Formula; Symmetry; Case; Functional; Result; lab value
CsPaCl6; F-43m; -; r²SCAN+rVV10; computed energy gap 2.96 eV; -
TiMo5Si2; P-4m2; -; r2SCAN; ρλ figure of merit along the worst transport axis 16.0 ×10⁻¹⁶ Ω m²; -
C10H2F3; Amm2; -; r2SCAN; "reflectance difference between polarizations at 633 nm 35 points; mean imaginary relative permittivity ε″ due to interband transitions in the 800–2500 nm range 2.0; spectrally averaged (700–1350 nm) volume-normalised absorption of a small nanosphere in water 25.0 μm² per μm³; spectrally averaged (400–700 nm) volume-normalised absorption of a small nanosphere in water 11.4 μm² per μm³"; -
AgCuGaF6; C2/c; -; r2SCAN; magnetization M 0.00 Bohr magnetons per atom; -
famatinite-type Cu3SbSe4; -; temperature: 300, mass of: Se, mass: 127.6; Boltzmann equation in r²SCAN+rVV10, with Se's mass set to 127.6; "r²SCAN BTE mode-averaged phonon linewidth normalized by frequency at 300 K with mass substitution on one element 2.11 %; coherence fraction κC/(κP + κC) at 300 K from r2SCAN BTE calculations with one element's mass modified 2.41 %; 4-phonon to total scattering rate ratio τ_4ph⁻¹/τ_tot⁻¹ for heat-carrying modes with one element's mass rescaled (phonon BTE, r2SCAN, 300 K) 20.1 %; mean free path Λ50 at which the normalized cumulative κ_lat reaches 0.5 (r²SCAN BTE, one element's mass modified, T = 300 K) 62.5 nm"; -
La12Ni6Te; Im-3; -; r2SCAN; "Bader volume averaged over La sites 29.2 Å^3; Bader volume averaged over Ni sites 23.3 Å^3; Bader volume averaged over Te sites 47.1 Å^3"; -
hexagonal LaBr3; P63/m; (10-10) surface, ending in Br over Br and La; r²SCAN+rVV10; azimuthally averaged tensile surface stress 0.4 N/m; -
Ca2TiS4; Pbam; -; r²SCAN+rVV10; enthalpy of formation -2.00 eV per atom; -
O6RhSbSr2; P21/c; -; r2SCAN; "number of electrons in occupied 2p states per O atom 5.1; VBM-referenced center of mass of the occupied O 2p partial DOS -3.52 eV"; -
C18H12ClN2O2Rh; P-1; -; r²SCAN+rVV10; enthalpy of formation -0.05 eV per atom; -
GdAgGe; P-62m; -; B3LYP; "a-axis lattice constant 7.339 angstrom; length of lattice vector c 4.293 angstrom"; a = 7.154, c = 4.237 Å (single crystal, single-crystal X-ray diffraction)
SrCuAs(10-10) [P63/mmc] covered by Hf3Te2(001) [I4/mmm]; -; -; r²SCAN+rVV10; "shortest interatomic distance across the interface 2.48 angstrom; interfacial dipole energy 0.43 eV"; -
K2Li2O4Pu; C2/m; -; r²SCAN+U; "avg. Bader charge (K) 0.82 e; avg. Bader charge (Li) 0.87 e; avg. Bader charge (Pu) 2.31 e; avg. Bader charge (O) -1.42 e"; -
SrO(100) [Fm-3m] covered by InSbS3(001) [Pnma]; -; -; r²SCAN+rVV10 with HSE06 band edges; "valence band offset ΔEv (positive if lower in the substrate) -1.05 eV; conduction band offset ΔEc (positive if lower in the substrate) -3.67 eV"; -
Ag2AlBiS4; Pmn21; -; r2SCAN; "maximum e33 over all directions 0.51 C m⁻²; largest longitudinal piezoelectric charge coefficient 11.7 pC/N; largest piezoelectric shear constant d 26.7 pC/N; absolute value of the hydrostatic piezoelectric charge coefficient 2.8 pC/N; max. longitudinal piezo voltage constant g 128 mV m/N; largest squared thickness coupling factor 4.0 %"; -
Co2RhPt; P4/mmm; -; r2SCAN; "volume dependence of the magnetic moment, ∂ln m/∂ln V 0.33; bulk modulus 226 GPa"; -